Computed values

Crystal	Symmetry	System	Method	Electronic heat capacity coefficient γ [mJ/(mol K²)]	lab value
La4Ni4Fe3RuAl8	I-42m, #121	-	PBEsol+DMFT	86.16	-
Mo2Pd3Au3	Pmmn, #59	2 + 2 superlattice	PBEsol+DMFT	40.888	-
InNbBr5	Imma, #74	-	PBEsol+DMFT	26.782	-
Zr2NbRuN4	Pmm2, #25	-	PBEsol+DMFT	14.008	-
TaNbCo8Cu2	P-4m2, #115	1 + 1 superlattice	PBEsol+DMFT	85.50	-
Pt3Ni2Au	P4/mmm, #123	-	PBEsol+DMFT	40.380	-
Ba2CoGe	Cm, #8	-	PBEsol+DMFT	13.804	-
TiGe	Imm2, #44	on the lattice of SnGe	PBEsol+DMFT	17.168	-
Ti2VS3Se3	Cm, #8	on the lattice of Mo2VS3Se3	PBEsol+DMFT	23.715	-
Ti3Al	Pm-3n, #223	on the lattice of V3Al	PBEsol+DMFT	14.776	-
NiSe2	P-3m1	-	PBEsol+DMFT	3.399	NiSe2 (Pa-3): Sommerfeld coefficient = 8.49 mJ/(mol K²) (by heat capacity)
TiCuZnAl	Pmmm	-	PBEsol+DMFT	7.408	-
NbS	P-6m2, #187	+2.25% biaxial strain in the (0001) plane, other dimensions held	PBEsol+DMFT	4.094	-
SrCuSe2	Cmcm, #63	-	PBEsol+DMFT	1.212	-
TiWPt2Al4	Pmm2	-	PBEsol+DMFT	10.128	-
TaNb2W3	P4/mmm, #123	-	PBEsol+DMFT	9.456	-
Co3Ge	Fm-3m, #225	-	PBEsol+DMFT	23.936	-
V3AsN(110) surface	Cmcm, #63	5.9 Å film	PBEsol+DMFT	17.555	-
RuCu4Au4	I4/mmm, #139	on the lattice of RuCu4Ni4	PBEsol+DMFT	16.542	-
Ti2VSi2	P4/mbm, #127	on the lattice of Hf2VSi2	PBEsol+DMFT	9.680	-
RhZn2In	I-4m2, #119	-	PBEsol+DMFT	2.876	-
ZrIrCo4	F-43m, #216	+1% uniaxial strain along [001]	PBEsol+DMFT	95.28	-
Al4Co4Ni4CuAg3	Immm, #71	-	PBEsol+DMFT	85.94	-
TiAlCu3	R-3m, #166	R-3m order with 57% unlike pairs	PBEsol+DMFT	11.235	-